Simulation summary

At the MACE-MPA-0 (machine-learned potential) level, copper monosulfide (P4_2/mmc, tetragonal) (uniaxial strain ∥ [110]: -1.5%) shows a volume of 18.0 Å³ per atom. Measurements on unstrained CuS (P63/mmc) find a volume of 17.01 Å³/atom (diffraction).
According to r²SCAN, Tl6WO12 (R-3, rhombohedral) has a volume of 13.6 Å³ per atom.
According to r2SCAN+rVV10, beryllium metaphosphate (Aea2, orthorhombic) has a volume of 15.1 Å³ per atom. Measurements on BeP2O6 (P21/c) find a volume of 11.51 Å³/atom (diffraction).
According to r2SCAN+rVV10, KRu2P2 (I4/mmm, tetragonal) has a volume of 19.7 Å³ per atom.
At the PET-MAD-S 1.6 (machine-learned potential) level, TiTaAl2 (P4/mmm, tetragonal) shows a volume of 16.3 Å³ per atom.
At the PET-OMat-S+D3(BJ) (machine-learned potential) level, Ca2PI (R-3m, rhombohedral) shows a volume of 28.4 Å³ per atom. In the lab, it shows a volume of 29.75 Å³/atom (diffraction).
At the optB86b-vdW level, InNbS2 (P-6m2) shows a volume of 20.8 Å³ per atom.
According to r²SCAN, lithium indium chloride (Fmmm, orthorhombic) has a volume of 21.2 Å³ per atom.
At the GGA-PBE level, AgPS3 (C2/m, monoclinic) shows a volume of 25.4 Å³ per atom.
According to GGA-PBEsol, TaMo2 (I4/mmm, tetragonal) has a volume of 16.0 Å³ per atom.
According to r²SCAN, Cs2EuAlO4 (I-4, tetragonal) has a volume of 20.6 Å³ per atom.
At the r²SCAN level, Ba2PCl (R-3m, rhombohedral) shows a volume of 35.5 Å³ per atom. Experiment gives it a volume of 35.15 Å³/atom (diffraction).
According to r²SCAN, lithium chloride (P6_3/mmc, hexagonal) has a volume of 16.7 Å³ per atom. When LiCl (Fm-3m) is measured, the volume is 17.00 Å³/atom (diffraction).
At the GGA-PBEsol level, Nb2MoCN2 (P-6m2, hexagonal) shows a volume of 10.6 Å³ per atom.
According to MACE-MPA-0 (machine-learned potential), TiVC (P3m1, trigonal) has a volume of 11.9 Å³ per atom.
According to r²SCAN, Ta5N6 (P6_3/mcm, hexagonal) has a volume of 11.0 Å³ per atom. Experiment gives it a volume of 10.92 Å³/atom (diffraction).